Calculated properties

a learned potential, quasi-harmonic to first order, on a structure that the potential relaxed and DFT didn't gives cubic Ba1 Na1 O6 Si2 (Fm-3m) a mean linear thermal expansion at 300 K by a learned potential of 13.0 10⁻⁶/K, a mean linear thermal expansion from 300 to 1000 K by a learned potential of 15.2 10⁻⁶/K, a mean Grüneisen parameter at 300 K by a learned potential of 2.47, a thermal pressure coefficient at 300 K by a learned potential of 8.09 MPa/K, a thermal expansion along a at 300 K by a learned potential of 13.0 10⁻⁶/K and a thermal expansion along b at 300 K by a learned potential of 13.0 10⁻⁶/K.
r2SCAN predicts that monoclinic Fe1 K1 Se5 Zr2 (P21/m) has a largest atomic moment of 3.06 μB, a magnetisation of 0.00 T and a lead of parallel spins over the best other order of -1 meV per magnetic atom.
r2SCAN+D3(BJ) gives cubic K3Bi (Fm-3m) a hole mass (harmonic mean over directions) of 0.374 m_e.
HSE03 predicts that BeZnSe2 (P3m1) has a calculated band gap of 3.26 eV.
r2SCAN+rVV10 gives FeGa4N5 (Cmc21) a formation energy of -0.58 eV/atom.
PBE0@PBE predicts that double perovskite barium zinc tungstate has a calculated band gap of 5.53 eV.
r2SCAN predicts that tetragonal C2 Hf1 Si1 (P-4m2) has a lattice constant a of 3.299 Å, a lattice constant c of 4.794 Å, a density of 7.338 g/cm³, a mean distance to the nearest neighbour of 1.996 Å, a shortest distance from Si to its first shell of neighbours of 1.949 Å and a longest distance from Si to its first shell of neighbours of 1.949 Å.
HSE06 gives Nowotny–Juza lithium zinc phosphide a calculated band gap of 1.88 eV. When it is measured, the band gap is 2.04 eV (optical measurement at room temperature).
MACE-MPA-0 (machine-learned potential) predicts that orthorhombic Hf1 Si4 Ta1 Ti2 (Pmmm) has a lowest optical phonon at the zone centre (negative if imaginary) of -81.97 cm⁻¹.
PBE predicts that Ca5Sn (I4/mcm) has a density of 2.34 g/cm³, a cohesive energy of 2.32 eV/atom and a states at Fermi level of 0.71 per eV per atom.
VASP (PBEsol with hybrid band edges) predicts that phosphorus-doped ZnTe (10^18.9 cm⁻³) codoped with sulfur (10^19.5 cm⁻³) and grown at T = 1000 °C with anion share 0.3 has a log10 of the holes per cm³ of 18.89, a log10 of the compensating charge per cm³ of 17.02, a log10 of the solubility per cm³ of 19.32 and a supersaturation of -0.211 eV.
r2SCAN+rVV10 gives beta-potassium ditelluride (P63/mmc) (remark: without LO-TO splitting) a highest zone-center phonon of 175 cm-1.